Computed values

formula; space group; theory; α_V/3 (300 K) [×10⁻⁶ K⁻¹]; mode-averaged Grüneisen parameter at room temperature; Cp (300 K) [J/(mol K)]; entropy at 298.15 K [J/(mol K)]; expt.
AlB2-type TaB2; P6/mmm, #191; GGA-PBEsol; 6.333; 1.981; 50.58; 48.39; linear thermal expansion coefficient 7.9 10⁻⁶/K (mean coefficient, dilatometry), heat capacity 48.12 J/(mol K) (298.15 K), standard entropy 44.4 J/(mol K) (298 K)
IrRh; P4/mmm, #123; PET-OMAD-S (machine-learned potential); 6.493; 2.284; 47.90; 64.26; -
B2 WMo; Pm-3m; GGA-PBEsol; 4.732; 1.702; 47.72; 61.36; -
rock-salt RbI; -; DFT-LDA; 30.94; 1.491; 51.50; 112.96; linear thermal expansion coefficient 39.2 10⁻⁶/K (283 K), Grüneisen parameter 1.5 (expansion), heat capacity 53.2 J/(mol K) (298 K), standard entropy 118 J/(mol K) (298.15 K, evaluated compilation)